| Crystal | Symmetry | Case | Method | Remark | Result | experiment |
|---|---|---|---|---|---|---|
| Cu2MnTi3S8 | R-3m | - | DFT (r2SCAN) | - | calculated band gap 0.00 eV | - |
| CaCuN | P42/mmc | - | DFT (r2SCAN) | - | bulk over shear modulus 1.93; longitudinal sound speed 6.37 km/s; transverse sound speed 3.52 km/s; mean sound speed 3.93 km/s; Debye temperature 472 K; minimum lattice thermal conductivity 1.2 W/(m K) | - |
| AsHfNi₂ | P6₃/mmc, No. 194 | - | DFT (r2SCAN) | - | mean interband ε2 from 800 to 2500 nm 19 | - |
| Au₃Bi₂Ga | Imm2, No. 44 | - | DFT (r2SCAN) | - | states at the Fermi level per eV per atom of its element (Au 5d) 0.094; states at the Fermi level per eV per atom of its element (Ga 4s) 0.14; states at the Fermi level per eV per atom of its element (Ga 4p) 0.35; states at the Fermi level per eV per atom of its element (Bi 6s) 0.028; states at the Fermi level per eV per atom of its element (Bi 6p) 0.54 | - |
| FeGa₃ (iron trigallide) | P4₂/mnm, No. 136 | +1.5% axial strain in the [100] direction | DFT (PBEsol) | - | volume 15.7 Å³/atom | unstrained FeGa3 (P42/mnm): volume 16.07 Å³/atom (diffraction) |
| xenon (100) grown on zinc tin arsenide (110), fit 4 | - | - | r²SCAN+rVV10 with HSE06 band edges | - | valence offset (film less substrate) -2.98 eV; conduction offset (film less substrate) 3.34 eV | - |
| BeFe₃Si₂ | P3̄m1, No. 164 | - | DFT (r2SCAN) | - | volume 9.8 Å³/atom | - |
| Fe₆GeV | P4/mmm, No. 123 | (113)-oriented surface | DFT (r2SCAN) | - | surface energy 2.19 J/m2 | - |
| Ba₂IrO₆Zn | Fm3̄m, No. 225 | - | DFT (r2SCAN) | - | formation energy -2.00 eV/atom | - |
| AgIn5S8 | F-43m | In on S's site, site 16e at 0.38 0.38 0.38, in the growth that favours it most | r²SCAN with HSE06 band edges | further charges may be stable | formation energy with Fermi level at valence band top (charge +3) -1.69 eV; formation energy with Fermi level at valence band top (charge +2) -0.84 eV; formation energy with Fermi level at valence band top (charge +1) 0.07 eV; formation energy with Fermi level at valence band top (charge 0) 1.00 eV | - |
| clinopyroxene CaGe₂MnO₆ | - | 300 K | r²SCAN+U | - | median free path (heat carriers) 20 nm; median speed (heat carriers) 3.0 km/s; median lifetime (heat carriers) 6.6 ps | - |
| AgGaMg | P6̄m2, No. 187 | - | DFT (r2SCAN) | - | states at the Fermi level per eV per atom of its element (Ag 4d) 0.052; states at the Fermi level per eV per atom of its element (Ga 4s) 0.067; states at the Fermi level per eV per atom of its element (Ga 4p) 0.50 | - |
| t-zirconium dioxide | - | interstitial Ni atom | r²SCAN with HSE06 band edges | further charges may be stable | emission width at 300 K (hole capture at charge +1) 0.70 eV | - |
| LuNiSb (110) grown on cubic hafnium oxide (110) | - | - | r²SCAN+rVV10 with HSE06 band edges | - | valence offset (film less substrate) 4.55 eV; conduction offset (film less substrate) -0.53 eV | - |
| Ba₂SSe₃SnSr | Pm, No. 6 | - | DFT (PBEsol) | - | mean distance from the Sr site to its 6 nearest neighbours 3.082 Å | - |
| NiS₃SbTl | P2₁/m, No. 11 | - | hybrid DFT (HSE06) | - | calculated least direct gap 0.84 eV; calculated band gap with spin-orbit coupling 0.77 eV | - |